r2SCAN gives BaB2C2 (space group I4/mcm, tetragonal) a volume per atom of 13 Å³ per atom. r2SCAN0 predicts that Mg7PdSc16O32 (space group P-43m, cubic) has a volume per atom of 12 Å³ per atom. r2SCAN predicts that Rh2GeBi (space group Pmc21, orthorhombic) has a volume per atom of 18 Å³ per atom. r2SCAN+U gives Mg14MnVO16 (space group P4/mmm) a volume per atom of 9 Å³ per atom. r2SCAN+U predicts that FeMoO3 (space group R32, rhombohedral) has a volume per atom of 11 Å³ per atom. HISS predicts that Ba2SeH2 (space group I4/mmm, tetragonal) has a volume per atom of 24 Å³ per atom. r2SCAN gives NaSmP2S6 (space group P21/c, monoclinic) a volume per atom of 22 Å³ per atom. Experiment gives it a volume of 21.80 Å³/atom (diffraction). CHGNet 0.3.0+D3(BJ) (machine-learned potential) predicts that lead tetrafluoride (PbF4) (space group C2/c, monoclinic) has a volume per atom of 13 Å³ per atom. When PbF4 (I4/mmm) is measured, the volume is 14.48 Å³/atom (diffraction). r2SCAN+rVV10 predicts that ordered Sn0.1Ge0.9 (space group P2/c, monoclinic) has a volume per atom of 24 Å³ per atom. TM predicts that LaZrNbO6 (space group P-31c) has a volume per atom of 14 Å³ per atom. r2SCAN+rVV10 predicts that Cs2BaNpSe4 (space group P2/m, monoclinic) has a volume per atom of 36 Å³ per atom. r2SCAN predicts that YbSbO3 (space group R-3) has a volume per atom of 15 Å³ per atom.